{"compound": "fluorite CaF2", "method": "a hybrid's calculation of manganese's light (HSE06 ΔSCF on r²SCAN+U's structure, scaled to measurement)", "Mn²⁺ emission energy [eV]": 2.453}